DFT results

| formula | space group | system | experimental value | method | remark | result |
|---|---|---|---|---|---|---|
| C15H18ClNO2 | P21 | - | - | r2SCAN+rVV10 | - | first-neighbor distance r(H–N) 1.06 angstrom; first-neighbor distance r(C–H) 1.08 angstrom; first-neighbor distance r(C–O) 1.25 angstrom; minimum C–C interatomic distance 1.38 angstrom; first-neighbor distance r(C–Cl) 1.74 angstrom |
| Ba2Si5N8 | Pmn21 | C_N center, site 2a at 0 0.58 0.1, in the growth that favours it most | - | r2SCAN with HSE06 band edges | further charges may be stable | formation energy (E_F = E_g/2) 0.93 eV |
| Cu3Au(111) coating on ZnO(10−10) | - | - | - | r2SCAN+rVV10 with HSE06 band edges | - | electron injection barrier 0.35 eV |
| ZnBeTe2 | Pmc21 | - | - | r2SCAN | signs depend on the cell's orientation | d33 coefficient for second-harmonic generation 33.7 pm/V; d32 coefficient for second-harmonic generation -11.5 pm/V; d31 coefficient for second-harmonic generation -10.0 pm/V |
| LiSrAs | Pnma | electrons | - | HSE06+SOC | - | maximum power factor divided by relaxation time at room temperature with a Seebeck coefficient magnitude of at least 100 μV/K 8.9 ×10¹⁰ W/(m K² s) |
| ordered Ga0.75Al0.25N | Pm | - | - | LDA | - | ρ 5.59 g/cm^3; decomposition energy ΔE_d (compound minus competing phases) 4 meV per atom |
| Sr2CrTaO6 | Fm-3m | - | - | HSE06 | - | theoretical E_g^dir 4.12 eV; theoretical electronic band gap E_g with SOC included 3.79 eV |
| LaFI2 | - | sheet, two layers, turned 180°, I over F | - | HSE12 | - | theoretical E_g 4.12 eV |
| Co6Ag2FeNi | Amm2 | - | - | GAM | - | magnetic moment 1.38 μB/atom |
| Sr2NpTe4 | Pbam | - | - | r2SCAN+rVV10 | - | first-neighbor distance r(Np–Te) 3.00 angstrom; first-neighbor distance r(Sr–Te) 3.28 angstrom |
| CaMnRh | P4/nmm | - | - | r2SCAN | - | formation energy -0.36 eV/atom |
| Y2Pt4In3Ge | P-4m2 | - | - | r2SCAN | - | ρ × λ (worst axis) 65.9 ×10⁻¹⁶ Ω m² |
| MoNi2Si3(11-20) surface | R3m | 7.5 Å film | - | r2SCAN | - | DOS near E_F (about ±0.2 eV) 0.625 states/eV per atom |
| Sr3Hf/Al2O3 interface | - | - | - | r2SCAN | a learned potential made the glass; this method failed a lab check: effective work function on HfO₂ | WF_eff 3.40 eV |
| MnHfN2 | I41/amd | - | - | r2SCAN | - | bulk modulus B_0 194 GPa |
| Mg3Cd2HgTe6 | P3m1 | - | - | r2SCAN+SOC | - | average volume per atom 34.5 Å^3/atom |
| scheelite-type barium molybdate | I41/a | - | volume = 16.67 Å³/atom (298 K, diffraction) | r2SCAN | - | average volume per atom 16.8 Å^3/atom |
| strontium magnesium tungstate (Sr2MgWO6) | P21/c | - | - | r2SCAN | - | hole mass along the b-axis 2.0 m0; hole effective mass along [100] 2.0 m0; m_h* (⊥ ab plane) 4.7 m0 |
| MgYSn2 | P4/mmm | +2.25% shear strain between [001] and [110] | - | PBEsol | - | DOS near E_F (about ±0.2 eV) 0.465 states/eV per atom; average electron speed at the Fermi level 6.914 10⁵ m/s; elastic strain energy 1.186 meV per atom; τ 0.692 GPa |
| Ti4Ir3Zn | Fmmm | - | - | r2SCAN | - | Im ε_inter at ħω = 0.5 eV 74; Im ε_inter at ħω = 0.75 eV 43; Im ε_inter at ħω = 1 eV 41; Im ε_inter at ħω = 1.25 eV 37; Im ε_inter at ħω = 1.5 eV 30; Im ε_inter at ħω = 2 eV 24 |
| BiSb3Se6 | Pm | - | - | r2SCAN+D3(BJ) | - | average volume per atom 27.8 Å^3/atom |
| Zn2SbBr | I-42d | - | - | r2SCAN+rVV10 | - | E_hull 77 meV per atom; cohesive energy per atom 2.24 eV/atom; ρ 4.97 g/cm^3; ΔE_f with SOC -0.328 eV/atom |
| Cs2LiVS4 | Fddd | holes | - | r2SCAN+SOC | - | thermopower at 600 K for a doping level of 1e+18 cm⁻³ 725 μV/K; thermopower at 600 K for a doping level of 1e+19 cm⁻³ 526 μV/K; thermopower at 600 K for a doping level of 1e+20 cm⁻³ 329 μV/K; thermopower at 600 K for a doping level of 1e+21 cm⁻³ 142 μV/K |
| BaGdGe2 | Cmcm | - | - | PET-OMat-S (machine-learned potential) | - | lowest zone-centre optic mode frequency (negative when imaginary) 59.19 cm-1 |